Simulation summary

CuPt-ordered In₂AsP (R3m, #160)
functional: r2SCAN+rVV10
dν/dP of the highest-wavenumber mode: 6.1 cm-1/GPa
−∂ln ν/∂ln V for the topmost phonon mode: 1.29
smallest Gruneisen parameter of phonon modes at 50 cm-1 and above: 0.8
K_0: 65 GPa

La₄B₂N₅ (C2/m, #12)
functional: DFT-r2SCAN
mean Bader basin volume V_Bader of La: 19.4 Å3
mean Bader basin volume V_Bader of B: 5.6 Å3
mean Bader basin volume V_Bader of N: 15.2 Å3

a-Si₀.₅Y₀.₅O₁.₅N₀.₁₇/4H-SiC gate stack
functional: DFT-r2SCAN
remark: a learned potential made the glass
insulator density: 3.87 g/cc
ε_∞ of the gate dielectric: 3.18

CuAgRhI₆ (R3, #146)
functional: HISS+SOC
remark: doubtful: it includes the strain energy of another functional's geometry
mixing energy relative to Cu₂RhI₆ and Ag₂RhI₆ in the R3̄ structure: 3.491 meV atom⁻¹

CdZn₄S₃Te₂ (R3m, #160)
functional: Stillinger-Weber (force field)
lowest Γ-point phonon frequency excluding acoustic modes (imaginary reported as negative): 41.53 cm-1

Ni5Pt4Cu (C2/m)
functional: r2SCAN+SOC
spin magnetisation: 0.51 T

Au₂LiZn₄ (R3̄m, #166)
functional: rev-vdW-DF2
remark: doubtful: it includes the strain energy of another functional's geometry
formation enthalpy: -0.3 eV/atom

InAl₄Sb₅ (Imm2, #44)
functional: r2SCAN+rVV10
c_V(298 K): 0.276 kJ/(kg K)

Rb4Y3PuTe8 (R-3m)
functional: r2SCAN+rVV10
largest magnetic moment from the spin density integrated over an atomic sphere: 4.97 μB

Y₃MgC₄ (Immm, #71)
functional: DFT-r2SCAN
formation enthalpy: -0.3 eV/atom

SrLaCuS₃ (Cmcm, #63), +1.6% [010] uniaxial strain
functional: DFT-r2SCAN
volume per atom: 24 Å^3/atom

BaCu₂P₂ (I4/mmm, #139)
functional: DFT-PBEsol
volume per atom: 18 Å^3/atom

AlB2-type niobium diboride (P6/mmm, #191)
functional: DFT-r2SCAN
phonon contribution to the basal-plane electrical resistivity at 300 K: 9.954 uOhm cm
c-axis resistivity due to electron-phonon scattering at 300 K: 9.818 uOhm cm
EPC constant λ: 0.800
mean free path of electrons at 300 K: 6.688 nm
experimental value: resistivity = 32 μΩ cm (hexagonal), electron–phonon coupling constant = 0.36 (polycrystal, by McMillan's formula, McMillan formula from calorimetric Tc and Debye temperature)

Ga₃AlO₆ (P1̄, #2)
functional: DFT-r2SCAN
aa component of the lattice thermal conductivity tensor at 300 K (BTE with r2SCAN force constants): 17.37 W/(m K)
lattice thermal conductivity along the b axis at 300 K (BTE, r2SCAN): 13.87 W/(m K)
lattice thermal conductivity along the c axis at 300 K (BTE, r2SCAN): 16.86 W/(m K)
MFP below which phonons contribute 50% of κ_lat at 300 K (r²SCAN, BTE): 100.5 nm
Tr(κ_L)/3 of the isotopically pure material at 300 K (BTE, r2SCAN functional): 15.89 W/(m K)
Γ_4ph/Γ_total of heat-carrying phonons at 300 K (r2SCAN, BTE): 3.0 %

FeNiPd₄ (C2/m, #12)
functional: DFT-r2SCAN
occupation n_3d per Fe atom: 6.4
centroid of the occupied Fe 3d PDOS (E_F = 0): -3.77 eV
occupation n_3d per Ni atom: 8.7
centroid of the occupied Ni 3d PDOS (E_F = 0): -2.17 eV
occupation n_4d per Pd atom: 9.3
centroid of the occupied Pd 4d PDOS (E_F = 0): -3.00 eV

CaAs₂O₆ (P6₃/mcm, #193)
functional: DFT-r2SCAN
first moment of the normalized calcium partial phonon density of states: 210 cm-1
first moment of the normalized arsenic partial phonon density of states: 323 cm-1
first moment of the normalized oxygen partial phonon density of states: 513 cm-1